Computed values

With HSE06, we obtain for monoclinic CsScSiS4 in No. 11 a theoretical band gap of 3.0 eV. With r²SCAN+U, we obtain for Ti2VO6 in P21/c a theoretical band gap of 1.1 eV. Calculations on Mg2Pd2Si3 in C2/m with r2SCAN yield a theoretical band gap of 0.0 eV. Calculations on a (100)-oriented tetragonal In4AlP4As surface in No. 119 (4.1 Å thin film) with HSE06 yield a theoretical band gap of 2.2 eV. With HSE06, we obtain for Ca3BAsO3 in P63/mmc a theoretical band gap of 3.1 eV. With HSE06, we obtain for SnNb2O6 in C2/c a theoretical band gap of 2.7 eV. In the lab, it shows an optical gap of 2.3 eV (powder, diffuse reflectance). Calculations on a (10-11)-oriented rhombohedral Ag7In6 surface in No. 166 (14.4 Å thin film) with HSE12 yield a theoretical band gap of 0.0 eV. Calculations on monoclinic cesium chromium tribromide (CsCrBr3) in No. 15 with HSE06 yield a theoretical band gap of 2.8 eV. Calculations on NbS2ICl in P-1 with HSE06 yield a theoretical band gap of 2.3 eV. Calculations on a random alloy of Sr1.5Ca1.5SiO in Pnma with HSE06 yield a theoretical band gap of 0.6 eV. Calculations on Ag2BeSiSe4 in I-4 with HSE06 yield a theoretical band gap of 2.4 eV. With r2SCAN, we obtain for hexagonal Fe7Rh in No. 187 a theoretical band gap of 0.0 eV. With HSE06, we obtain for Ba2CuPtO6 in P-3m1 a theoretical band gap of 0.4 eV. With HSE06, we obtain for tetragonal CdCu2SiSe4 in No. 121 a theoretical band gap of 1.5 eV. Calculations on tetragonal Cs3CdH5 in No. 140 with rev-vdW-DF2 yield a theoretical band gap of 2.6 eV. With WC, we obtain for tetragonal Mg4IrCu in No. 97 a theoretical band gap of 0.0 eV. With HSE06, we obtain for SrSmCuS3 in Pnma (remark: 4f levels left out) a theoretical band gap of 2.1 eV. With HSE06, we obtain for monoclinic Rb2Zr6O13 in No. 12 a theoretical band gap of 6.0 eV. Calculations on CuMn2Br5 in Cm with HSE06 yield a theoretical band gap of 3.5 eV. Calculations on tetragonal CaFe2C2 in No. 139 with r2SCAN yield a theoretical band gap of 0.0 eV. With HSE06, we obtain for monoclinic CoNSe in No. 12 a theoretical band gap of 1.0 eV. Calculations on monoclinic RbK2NaCl4 in No. 10 with HSE12s yield a theoretical band gap of 6.3 eV. With HSE06, we obtain for NbMo2Se2Te4 in P3m1 a theoretical band gap of 0.0 eV. With r2SCAN, we obtain for MgCdS2 in R3m (-0.5% uniaxial strain along [0001]) a theoretical band gap of 2.4 eV. With r²SCAN+rVV10, we obtain for CsKBe2Cl6 in C2/c a theoretical band gap of 5.9 eV. With HSE06, we obtain for tetragonal Rb2MnI4 in No. 139 (biaxially strained by -2.25% in the (001) plane, cell otherwise fixed) a theoretical band gap of 3.6 eV. With MGGAC, we obtain for a sheet of Hf2ZrS4Se2 in Cm (1 layer) a theoretical band gap of 1.5 eV. Calculations on tetragonal TlInPo2 in No. 140 with r²SCAN+rVV10 yield a theoretical band gap of 0.3 eV. Calculations on GeSi7 in Cm (-0.8% biaxial strain in the (001) plane) with GW (G₀W₀@r²SCAN) yield a theoretical band gap of 1.1 eV. Calculations on post-perovskite calcium stannate (-1% uniaxial deformation along [100]) with PBEsol yield a theoretical band gap of 2.7 eV. Measurements on unstrained CaSnO3 (Pnma) find a band gap of 4.6 eV (powder, diffuse reflectance). Calculations on tetragonal Cs2Ag2TiS4 in No. 132 (structure relaxed with r2SCAN+rVV10) with r²SCAN with its own U and V yield a theoretical band gap of 1.9 eV. Experiment gives it a band gap of 2.44 eV (optical absorption). Calculations on monoclinic Au3Cu7 in No. 12 with HSE06 yield a theoretical band gap of 0.0 eV.